First-principles data

[r2SCAN] AuRhTeO6 in P-31c: ab-plane effective electron mass = 1.0 m_e, me* along c = 1.6 m_e
[r2SCAN] NdCu2Ge2 in I4/mmm: heat of formation = -0.59 eV/atom
[r2SCAN+rVV10] P4/mbm Ta3B2(100) on F-43m TiPtGe(110) (remark: this method failed a lab check: work of separation): work of separation = 4.11 J/m2
[PBEsol] wurtsalt ZnZrN2: lowest Γ-point phonon frequency excluding acoustic modes (imaginary reported as negative) = 99.26 1/cm
[rVV10] S3 Sb2 in #11: volume = 26.3 A^3/atom; vs observed: S3 Sb2 (Pnma): volume 24.33 Å³/atom (225 K, diffraction)
[r2SCAN+U] Na3MgMn2O6 in P1: elastic stiffness constant C11 = 275 GPa, elastic stiffness constant C12 = 82.0 GPa, elastic stiffness constant C13 = 49.0 GPa, elastic stiffness constant C22 = 246 GPa, elastic stiffness constant C23 = 47.5 GPa, elastic stiffness constant C33 = 214 GPa
[HSE06+SOC] BiSbTe2S in R3m, holes: Seebeck coefficient at 600 K and a carrier concentration of 1e+19 cm⁻³ = 222 μV/K, Seebeck coefficient at 600 K and a carrier concentration of 1e+20 cm⁻³ = 183 μV/K, Seebeck coefficient at 600 K and a carrier concentration of 1e+21 cm⁻³ = 81 μV/K
[r2SCAN+rVV10] InBi2 intermetallic in #11: λ at the reflectance dip = 410 nm, reflectivity at the bottom of the spectral dip = 60 %
[r2SCAN+U] mercury plutonium ruthenium oxide HgPuRuO6 in #15: first-neighbor distance r(Ru–O) = 1.93 Å, first-neighbor distance r(Pu–O) = 2.10 Å, first-neighbor distance r(Hg–O) = 2.11 Å
[r2SCAN+U] strontium calcium manganese oxide Sr4Ca3MnO8 in #166: effective mass of holes in the a–b plane = 1.7 m_e, hole effective mass along c = 1.8 m_e
[r2SCAN+rVV10] Hf1 Si1 Te1 in #129: compression modulus = 54 GPa
[r2SCAN] In1 P2 Pd7 Te2 in #139: intraband plasma frequency = 4.77 eV, r.m.s. Fermi speed = 7.74 ×10⁵ m/s, product of resistivity and mean free path = 18.1 ×10⁻¹⁶ Ω m², minimum plasma frequency = 1.84 eV, maximum plasma frequency = 5.70 eV, best-axis ρλ = 13.3 ×10⁻¹⁶ Ω m²